Neon has no positive electron affinity: its atomic anion is unbound.

The electron affinity of neodymium is 0.097 eV.

Nitrogen has no positive electron affinity: its atomic anion is unbound.

The electron affinity of the carbon atom is 1.26 eV.

Tables give the electron affinity of molybdenum as 0.75 eV.

For hafnium, the electron affinity is 0.18 eV.

Tables give the electron affinity of antimony as 1.05 eV.

The electron affinity of tin is 1.11 eV.

The measured electron affinity of bromine is 3.36 eV.

Gallium's electron affinity is 0.30 eV.